## HgCu (P-6m2)
PBEsol results
cell volume per atom: 16.4 Å³/atom

## Mn2FeCo3Si6 (C2/m)
optPBE-vdW results
cell volume per atom: 10.8 Å³/atom

## FeIn2O4 (I41/amd)
r²SCAN+U results
cell volume per atom: 13.0 Å³/atom

## CuAuSn (I4/mmm), ε_biax = +1% in the (001) plane
r²SCAN+SOC results
cell volume per atom: 18.1 Å³/atom

## melilite-type Dy2Be2GeO7
r²SCAN results
cell volume per atom: 10.8 Å³/atom
measured: volume = 11.06 Å³/atom (diffraction)

## TiCoNi (I4mm), pressurized to 7.5 GPa
PBEsol results
cell volume per atom: 11.5 Å³/atom

## Sr2MgPt4Ge3 (P-4m2)
r²SCAN results
cell volume per atom: 19.9 Å³/atom

## CaRhAl5 (P4/mmm)
OFR2 results
cell volume per atom: 17.9 Å³/atom